Calculated properties

ordered InP$_{0.5}$As$_{0.5}$ (space group P$\bar{4}$m2) | r2SCAN+rVV10 | atomic volume 26.8 Å^3/atom
Nb$_{3}$B$_{8}$ (space group Fmmm) | DFT (PBE) | atomic volume 9.7 Å^3/atom
ZnTe, -1.5% biaxial strain parallel to (001) | PET-OMAD-S (machine-learned potential) | atomic volume 27.6 Å^3/atom [experiment: unstrained ZnTe (F-43m): volume 28.22 Å³/atom (diffraction)]
Na5I4Cl (space group Cmc21) | DFT (PBE) | atomic volume 34.0 Å^3/atom
K2PtBr5 (space group P4/m) | r2SCAN meta-GGA | atomic volume 34.5 Å^3/atom
Hf$_{2}$Ti$_{3}$B$_{2}$C$_{3}$ (space group Cm), -1% biaxial strain parallel to (010) | PET-OMat-S (machine-learned potential) | atomic volume 11.6 Å^3/atom
Cu2NiTi3S8 (space group R-3m), -1.6% biaxial strain in the (0001) plane | DFT (PBE) | atomic volume 17.3 Å^3/atom
Na4I3F (space group Pm-3m) | DFT (PBEsol) | atomic volume 29.5 Å^3/atom
RbGaSbH (space group P3m1) | HSE06 hybrid DFT | atomic volume 26.6 Å^3/atom
CuGe2P3 (space group Cc) | r2SCAN meta-GGA | atomic volume 19.1 Å^3/atom
3R-ZrCl$_{2}$ | HSE06+D3 | atomic volume 20.4 Å^3/atom [experiment: volume 21.33 Å³/atom (diffraction)]
CuBeP (space group P6$_{3}$mc) | HSE06 hybrid DFT | atomic volume 13.3 Å^3/atom
RuO$_{2}$ (space group P4$_{2}$/mnm), +2% biaxial strain parallel to (001) | DFT (PBEsol) | atomic volume 10.5 Å^3/atom [experiment: unstrained RuO2 (P42/mnm): volume 10.45 Å³/atom (diffraction)]
ThRu$_{2}$P$_{2}$ (space group I4/mmm) | DFT (PBEsol) | atomic volume 16.0 Å^3/atom
BaSrAuBi (space group F-43m) | r2SCAN+rVV10 | atomic volume 33.3 Å^3/atom
TlGaSe$_{2}$ (space group I4/mcm) | HSEsol | atomic volume 25.4 Å^3/atom [experiment: volume 26.01 Å³/atom (diffraction)]